Computed values

crystal	space group	case	method	computed E_gap [eV]	measured
face-centered cubic Ar	-	P = 8 GPa	B1WC	10.9	Ar (Fm-3m) at ambient pressure: band gap = 14.15 eV
ZnSb4(NH3)6S7	P-1	-	HSE06	2.5	-
CsAgAmTe3	Cmcm	-	r2SCAN+rVV10	0.0	-
SrAuCrTe3	P21/m	-	r2SCAN+rVV10	0.0	-
Sc6SbSe3	P21/m	-	HSE06	0.0	-
C22H18N2O4	P-1	-	HSE06	3.5	-
MgSiF6	Fm-3m	-	HSE06	10.0	-
PtBeSi	Pnma	-	HSE06	0.0	-
ThMgCu2Si2	P-3m1	-	HSE06	0.0	-
PbRe2O8	P31m	-	HSE06	5.0	-
ThMg2	Fd-3m	-	r2SCAN	0.0	-
Bi2CuIrO8	Cmmm	-	r2SCAN+U	0.0	-